Computed values

At the r²SCAN+rVV10 level, Ba2LaSe3 (P-3m1) shows an energy above hull (E_hull) of 29 meV atom⁻¹, a cohesive energy per atom of 5.12 eV/atom, a total density of states (TDOS) at EF of 0.31 per eV per atom, a band-structure Sommerfeld coefficient γ_band of 4.38 mJ/(mol K²) and a volumetric mass density of 5.49 g/cm3.
At the r2SCAN meta-GGA level, CoTe2 (P-3m1) shows a superconducting gap Δ of 0.11 meV, a London penetration depth λL of 55 nm, a SC coherence length (ξ) of 780 nm, an electronic specific heat coefficient γ including electron-phonon enhancement of 4.8 mJ/(K² mol of formula units), an electronic density of states N(EF) for both spin directions of 0.45 per eV per atom and a ħΩ_p of 4.4 eV. When CoTe2 (Pnnm) is measured, the Sommerfeld coefficient is 12.45 mJ/(mol K²) (below 7 K, from the heat capacity, on a single crystal).